DFT results

| formula | space group | experiment | theory | atomic volume [Å³/atom] |
|---|---|---|---|---|
| 4H-Ag | - | volume 18.04 Å³/atom (diffraction) | r2SCAN | 17 |
| baddeleyite-type TiO2 | - | volume 8.68 Å³/atom (diffraction) | HSE06 | 10 |
| RbAg3Al2 | Cmcm | - | BEEF-vdW | 24 |
| CaNi2PtAl2 | Cmmm | - | HSE06 | 16 |